Computed values

Compound & Symmetry & lab value & Method & Remark & E$_{f}$ [eV per atom] \\
\hline
Pb$_{2}$NaIO$_{6}$ & Fm-3m & - & DFT (r2SCAN) & - & -1.04 \\
Rb2Na3TlSe4 & P42/mcm & - & r2SCAN+rVV10 & - & -1.09 \\
NbMoS4 & Pm & - & r2SCAN+rVV10 & doubtful: it includes the strain energy of another functional's geometry & -1.15 \\
NbCsCl$_{3}$ & P-6m2 & - & r2SCAN+rVV10 & - & -1.78 \\
ScLa$_{3}$N & Pm-3m & - & MACE-MPA-0 (machine-learned potential) & - & -0.51 \\
Sr2ZrO4 & Pbca & - & DFT (r2SCAN) & - & -3.40 \\
InGa2Se3 & C2/m & - & rev-vdW-DF2 & - & -0.53 \\
TiWC$_{2}$ & Pmm2 & - & DFT (r2SCAN) & - & -0.18 \\
spinel Ni$_{2}$GeO$_{4}$ & - & - & r2SCAN+U & - & -1.59 \\
thorutite (Ti$_{2}$ThO$_{6}$) & - & formation enthalpy = -3097 kJ/mol (298 K, oxide melt drop solution calorimetry) & DFT (PBE) & - & -3.33 \\
Na$_{3}$PS$_{4}$ & Pmn2$_{1}$ & - & r2SCAN+rVV10 & - & -0.98 \\
IrOs$_{5}$Zr$_{2}$B & I4mm & - & DFT (r2SCAN) & - & -0.37 \\
AlI$_{3}$ & Imm2 & AlI3 (P21/c): formation enthalpy = -309 kJ/mol (298 K) & r2SCAN+rVV10 & - & -0.72 \\
ordered Mg$_{0.25}$Zn$_{0.75}$O & P3m1 & - & hybrid DFT (HSE06) & - & -1.84 \\
ZnLi$_{2}$F$_{4}$ & P4$_{1}$22 & - & DFT (r2SCAN) & - & -2.92 \\
MgHgZn & P63/mmc & - & DFT (r2SCAN) & - & -0.12 \\